barium calcium europium antimonide (BaCaEuSb2) (Cmc2_1) by r2SCAN+rVV10 => volume 36.9 Å³/atom
Y3Au2Zn9 (Immm) by DFT-r2SCAN => volume 17.8 Å³/atom
potassium copper selenide (KCuSe) (P6_3/mmc) by DFT-r2SCAN => volume 24.1 Å³/atom; vs experimental value: volume 24.06 Å³/atom (diffraction)
intermetallic Ba2Pd2Pt (Immm) by DFT-r2SCAN => volume 25.2 Å³/atom